Calculated properties

| Formula | Symmetry | Case | measured | Functional | Remark | Result |
|---|---|---|---|---|---|---|
| Hf₄Nb₅H₇ | I4mm | - | - | r2SCAN | - | crystal density 10.24 g/cm3; ΔE vs. competing phases 99 meV atom⁻¹; cohesive energy Ec 4.89 eV/atom; D(EF) 0.68 per eV per atom |
| rock-salt cesium iodide | - | - | CsI (Pm-3m): band gap 6.4 eV (host lattice of activated phosphor) | HSE06@PBE | - | calculated E_gap 4.93 eV |
| Pb2AlTaO6 | Fm-3m | - | - | HSE06 | - | calculated E_gap 3.76 eV |
| CaMg₂Bi₂ | P3̄m1 | under 2 GPa | CaMg2Bi2 (P-3m1) at ambient pressure: bulk modulus 36 GPa (resonant ultrasound spectroscopy) | PET-OMAD-S (machine-learned potential) | - | bulk modulus 46 GPa |
| TiNb₂MoN₄ | R3m | - | - | r2SCAN | - | net spin moment 0.00 μB per atom |
| 10^16.7 cm⁻³ Zn-doped GaAs from growth at 1000 °C and anion share 0.4 | - | - | - | VASP (PBEsol with hybrid band edges) | - | log₁₀ of the hole density in cm⁻³ 16.74; log10 of the number of compensating elementary charges per cm³ 14.83; log10 concentration at the solubility limit (at./cm³) 20.13; supersaturation of the dopant -1.56 eV |
| LiNi₂CuB₂ | P6₂ | - | - | r2SCAN | - | crystal density 5.96 g/cm3; ΔE vs. competing phases 67 meV atom⁻¹; cohesive energy Ec 4.75 eV/atom; D(EF) 0.28 per eV per atom |
| Al₂P | P4̄m2 | - | - | a learned potential, on a structure that the potential relaxed and DFT didn't | - | MLIP-relaxed volume (no DFT relaxation) 18.92 Å^3/atom; E_f (MLIP energy and geometry, not DFT-relaxed) -0.330 eV/atom; energy relative to competing phases from a machine-learning potential, on a geometry optimized with the potential but not with DFT 179 meV atom⁻¹ |
| In₃GaTe₄ | - | isolated sheet, biaxial strain ε∥ = +3% | - | PBE | - | E_vac − E_CBM 4.47 eV |
| magnesium sulfate | P2₁/c | - | MgSO4 (orthorhombic, Cmcm): density 2.96 g/cm³; MgSO4 (phase not stated): cohesive energy 2708.1 kJ/mol (298.15 K, atomisation enthalpy at 298 K) | r2SCAN | - | crystal density 2.86 g/cm3; cohesive energy Ec 4.77 eV/atom |
| Zr₃Ni₄Ge₂Te₂ | I4̄2m | - | - | r2SCAN | - | atomic volume 19.0 Å^3/atom |
| Pb₂HfTiO₆ | P4mm | - | - | HSE06 | - | calculated E_gap 3.48 eV |
| BiSb(BO₃)₂ | Pc | - | - | r²SCAN with spin-orbit coupling | - | r²SCAN spin-splitting energy ΔE at the VBM 78 meV; Rashba parameter at the VBM (r2SCAN) 0.26 eV Å; fraction of the valence-band-edge spin texture along a single axis (r2SCAN) 80 %; overall single-axis fraction of the VBM spin texture (r2SCAN) 80 %; r2SCAN spin splitting at the conduction band minimum 170 meV |
| beta-strontium imide(100) | - | - | - | r²SCAN+rVV10 | perhaps lowered by a distortion | surface energy 0.69 J/m2 |
| KBeBO3 | C2/m | - | - | r²SCAN+rVV10 | - | crystal density 2.51 g/cm3; ΔE vs. competing phases 39 meV atom⁻¹; cohesive energy Ec 5.91 eV/atom |
| ScAl₂N₃ | I4̄m2 | - | - | PBEsol | - | crystal density 3.342 g/cm3; nearest-neighbor distance averaged over all atoms 1.942 Å; cell length a 3.200 Å; lattice constant c 13.68 Å; average of the 4 shortest interatomic distances from the Sc site 2.065 Å |
| As2Se2S | R-3m | - | - | r²SCAN+rVV10, harmonic | - | r2SCAN wavenumber of the lowest Γ-point optical phonon (negative when imaginary) 55 cm^-1; max. phonon frequency at q = 0 (r2SCAN, without NAC) 267 cm^-1; lowest phonon frequency at cell-doubling wave vectors from r2SCAN (negative values denote imaginary modes) -52 cm^-1; largest imaginary phonon frequency (r2SCAN, given as negative, 0 if none) -52 cm^-1; highest frequency in the r²SCAN phonon dispersion 286 cm^-1 |
| In₃O₃(BO₃) | R3 | - | - | an optimally tuned hybrid with spin-orbit coupling | - | calculated E_gap 3.15 eV |
| copper | Fm3̄m | +2.25% (001) biaxial strain, out-of-plane dimension fixed | unstrained Cu (Fm-3m): plasma energy 9.3 eV (optical constants), plasma energy 8.4 eV (300 K, infrared Drude fit), plasma energy 8.8 eV (Drude fit to optical data) | PBEsol | - | electronic DOS in a window of about ±0.2 eV centered on the Fermi energy 0.306 states/eV per atom; average Fermi velocity 10.74 10⁵ m/s; free-carrier plasma energy averaged over all directions 8.905 eV; ab-plane unscreened plasma frequency 8.914 eV; Drude ħω_p (c-axis component) 8.885 eV; ρ0λ averaged over transport directions 6.721 10⁻¹⁶ Ω m² |
| Hf₃S₄Se₂ | - | P_S (site 1 of 2) in a sheet, sublattice concentration 1/12 | - | PBE | - | cell length a 3.675 Å; b-axis lattice constant 19.09 Å; vertical height h between the lowest and highest atoms 3.303 Å; ⟨d⟩ from the doped site to its 3 NNs 2.547 Å; change in the in-plane area per atom -0.899 % |
| cotunnite-type lead fluoride | - | - | - | r2SCAN | - | net spin moment 0.00 μB per atom |
| HfIrGe | Pnma | - | - | r2SCAN | - | atomic volume 16.4 Å^3/atom |
| Al₂PSb | R3̄m | - | - | PBEsol | - | electronic DOS in a window of about ±0.2 eV centered on the Fermi energy 0.365 states/eV per atom; average Fermi velocity 8.783 10⁵ m/s; free-carrier plasma energy averaged over all directions 6.657 eV; ab-plane unscreened plasma frequency 6.948 eV; Drude ħω_p (c-axis component) 6.033 eV; ρ0λ averaged over transport directions 10.99 10⁻¹⁶ Ω m² |
| YAgTe₂ | P3m1 | - | - | r²SCAN, of the electrons alone, at long wavelengths | - | linear birefringence 0.084; refractive index (RI) 2.960 |